Computed values

cubic Li2S (10 GPa) was studied in PBE, where its Hill shear modulus equals 41.25 GPa, its VRH-averaged elastic modulus E equals 105.0 GPa, its second-order elastic constant C11 equals 124.5 GPa, its second-order elastic constant C12 equals 53.11 GPa and its second-order elastic constant C44 equals 45.45 GPa. HgCdS2 [P3m1] was studied in PBE, where its Hill shear modulus equals 16.36 GPa, its VRH-averaged elastic modulus E equals 44.43 GPa, its second-order elastic constant C11 equals 75.87 GPa, its second-order elastic constant C12 equals 44.43 GPa and its second-order elastic constant C13 equals 36.21 GPa. Within PBEsol, Hg4TeS3 [P-43m] is found to have a Hill shear modulus of 13.80 GPa, a VRH-averaged elastic modulus E of 38.15 GPa, a maximum zone-centre phonon frequency ω_max of the modelled cell of 246.7 cm⁻¹, a formation energy referenced to the F-43m phases of HgTe and HgS of 24.06 meV/atom, a Poisson's ratio (Hill) of 0.383 and a polycrystalline longitudinal sound velocity of 3.069 km/s. RuNbO4 [P21/c] was studied in MACE-MPA-0 (machine-learned potential), where its Hill shear modulus equals 61.32 GPa, its VRH-averaged elastic modulus E equals 167.4 GPa and its energy relative to the Cmmm phase equals -17.17 meV/atom. HfZrMo2N4 [P4/mmm] was studied in MACE-MPA-0 (machine-learned potential), where its Hill shear modulus equals 89.12 GPa, its VRH-averaged elastic modulus E equals 241.7 GPa, its second-order elastic constant C11 equals 411.9 GPa, its second-order elastic constant C12 equals 288.0 GPa, its second-order elastic constant C13 equals 151.8 GPa and its second-order elastic constant C33 equals 508.5 GPa. Within PET-OMat-S (machine-learned potential), BeCdSSe [P3m1] is found to have a Hill shear modulus of 22.90 GPa, a VRH-averaged elastic modulus E of 60.58 GPa, a second-order elastic constant C11 of 74.34 GPa, a second-order elastic constant C12 of 41.95 GPa, a second-order elastic constant C13 of 37.83 GPa and a second-order elastic constant C33 of 146.2 GPa. Within PET-OMAD-S (machine-learned potential), YScAl2N4 [R-3m] is found to have a Hill shear modulus of 125.2 GPa, a VRH-averaged elastic modulus E of 311.7 GPa, a second-order elastic constant C11 of 390.9 GPa, a second-order elastic constant C12 of 134.0 GPa, a second-order elastic constant C13 of 81.41 GPa and a second-order elastic constant C33 of 459.0 GPa. Within PET-MAD-S 1.6 (machine-learned potential), Li3TlTe2Se [P4/mmm] is found to have a Hill shear modulus of 14.91 GPa, a VRH-averaged elastic modulus E of 38.34 GPa, a maximum zone-centre phonon frequency ω_max of the modelled cell of 293.9 cm⁻¹, a Poisson's ratio (Hill) of 0.286, a polycrystalline longitudinal sound velocity of 3.283 km/s and a polycrystalline transverse sound velocity of 1.798 km/s. Within PET-OMAD-S (machine-learned potential), MgNiAs [F-43m] is found to have a Hill shear modulus of 43.07 GPa, a VRH-averaged elastic modulus E of 113.7 GPa, a second-order elastic constant C11 of 159.3 GPa, a second-order elastic constant C12 of 78.35 GPa, a second-order elastic constant C44 of 44.90 GPa and a Poisson's ratio (Hill) of 0.320. Experiment gives KZnF3 (Pm-3m) at ambient pressure a shear modulus of 39.2 GPa (Voigt average of measured elastic constants), a C11 of 134.5 GPa, a C12 of 52.7 GPa and a C44 of 38.1 GPa. Within PBEsol, perovskite KZnF3 (6 GPa) is found to have a Hill shear modulus of 43.43 GPa, a VRH-averaged elastic modulus E of 114.9 GPa, a second-order elastic constant C11 of 187.0 GPa, a second-order elastic constant C12 of 69.21 GPa and a second-order elastic constant C44 of 35.36 GPa. Experimentally, LiH (Fm-3m) has a shear modulus of 35 GPa (polycrystal, 298 K, 7Li isotope, ultrasound), a Young's modulus of 76 GPa (polycrystal, 298 K, 7Li isotope, ultrasound), a C11 of 63.6 GPa (single crystal, ultrasonic sound velocity), a C12 of 15 GPa (single crystal, 298 K, natural Li isotopes, adiabatic) and a C44 of 42.4 GPa (single crystal, ultrasonic sound velocity). rock-salt LiH was studied in PBEsol, where its Hill shear modulus equals 45.11 GPa, its VRH-averaged elastic modulus E equals 96.68 GPa, its second-order elastic constant C11 equals 91.73 GPa, its second-order elastic constant C12 equals 10.57 GPa, its second-order elastic constant C44 equals 48.41 GPa and its maximum zone-centre phonon frequency ω_max of the modelled cell equals 1028 cm⁻¹. In2GaAlSb4 [P-42m] was studied in LDA, where its Hill shear modulus equals 26.42 GPa, its VRH-averaged elastic modulus E equals 67.67 GPa, its second-order elastic constant C11 equals 76.03 GPa, its second-order elastic constant C12 equals 39.30 GPa and its second-order elastic constant C13 equals 39.23 GPa. B3As2Sb [I-4m2] was studied in PET-OMAD-S (machine-learned potential), where its Hill shear modulus equals 88.61 GPa, its VRH-averaged elastic modulus E equals 213.4 GPa, its second-order elastic constant C11 equals 250.5 GPa, its second-order elastic constant C12 equals 33.06 GPa, its second-order elastic constant C13 equals 73.75 GPa and its second-order elastic constant C33 equals 220.7 GPa. Within PET-OMAD-S (machine-learned potential), Y4Se3S [Pm-3m] is found to have a Hill shear modulus of 30.17 GPa, a VRH-averaged elastic modulus E of 80.78 GPa, a maximum zone-centre phonon frequency ω_max of the modelled cell of 243.3 cm⁻¹, a formation energy referenced to the Fm-3m phases of YS and YSe of 16.09 meV/atom, a Poisson's ratio (Hill) of 0.339 and a polycrystalline longitudinal sound velocity of 4.611 km/s. B2NP [I-42d] was studied in SevenNet-0 (machine-learned potential), where its Hill shear modulus equals 81.75 GPa, its VRH-averaged elastic modulus E equals 211.3 GPa, its second-order elastic constant C11 equals 263.1 GPa, its second-order elastic constant C12 equals 147.5 GPa, its second-order elastic constant C13 equals 118.2 GPa and its second-order elastic constant C33 equals 239.3 GPa. Within LDA, BSb [F-43m] is found to have a Hill shear modulus of 90.22 GPa, a VRH-averaged elastic modulus E of 213.0 GPa, a second-order elastic constant C11 of 201.8 GPa, a second-order elastic constant C12 of 65.57 GPa and a second-order elastic constant C44 of 108.9 GPa.